Values from experiment

Measurements on Tb3Cu4Si4 (Immm, 22 atoms per cell, diffraction) yield a unit cell volume of 367.8 Å³. Measurements on ErAu (Cmcm, Z = 4, diffraction) yield a unit cell volume of 180.7 Å³. By experiment, one obtains for CaTl (CsCl type, Pm-3m, Z = 1) a unit cell volume of 57.07 Å³. By experiment, one obtains for PrH2 (Fm-3m, 12 atoms per cell, diffraction) a unit cell volume of 165.6 Å³. By experiment, one obtains for Sc5Sn3 (P63/mcm, 16 atoms per cell, diffraction) a unit cell volume of 365.6 Å³. Measurements on FePd3 (AuCu3 type, Pm-3m, Z = 1, 298 K, ordered, long-time annealed, before hydrogen uptake, X-ray powder diffraction) yield a unit cell volume of 57.25 Å³. Measurements on La2O2S (Ce2O2S type, P-3m1, 5 atoms per cell) yield a unit cell volume of 98.69 Å³. Measurements on SnS (Pnma, Z = 4, diffraction) yield a unit cell volume of 193.5 Å³. By experiment, one obtains for TiCo2Ge (MnCu2Al type, Fm-3m, Z = 4, x-ray diffraction) a unit cell volume of 197.4 Å³. By experiment, one obtains for CeCr4Al8 (ThMn12 type, I4/mmm, Z = 2) a unit cell volume of 416.9 Å³. Measurements on LiBiF6 (R-3, hexagonal axes, 24 atoms per cell, powder XRD) yield a unit cell volume of 325.2 Å³. Measurements on KAl3(SO4)2(OH)6 (alunite, R-3m, hexagonal axes, Z = 3) yield a unit cell volume of 730.4 Å³.